Computed values

According to r²SCAN, the lead chloride PbCl$_2$ in P4$_2$/mnm has a volume of 33.6 Å³/atom. When PbCl2 (Pnma) is measured, the volume is 25.91 Å³/atom (diffraction).

According to GGA-PBE, the magnesium gold phosphide Mg$_5$Au$_2$P$_4$ in P-42m has a volume of 20.5 Å³/atom.